Computed values

Crystal & Symmetry & measured & Functional & Volume [Å³/atom] \\
\hline
Cs$_3$Pa$_4$O$_{12}$ & Im$\bar{3}$m & - & r²SCAN & 18 \\
Hf$_5$CuSb$_3$ & P6$_3$/mcm & - & r²SCAN & 20 \\
Rb$_2$Tl$_2$V$_2$O$_7$ & P$\bar{3}$m1 & - & r2SCAN+U & 19 \\
CO$_2$ & Pbcn & CO2 (Pa-3): volume = 14.82 Å³/atom (150 K, diffraction) & vdW-DF2 & 15 \\
TlMoCl6 & R-3m & - & r2SCAN+U+rVV10 & 26 \\
CaFeO$_2$Cl & C2/m & volume = 16.21 Å³/atom (diffraction) & r2SCAN+U & 16 \\
HgGa2O4 & Fd-3m & - & r²SCAN & 12 \\
Hf$_6$GaSb$_2$ & P$\bar{6}$2m & - & r2SCAN+D3(BJ)-ATM & 21 \\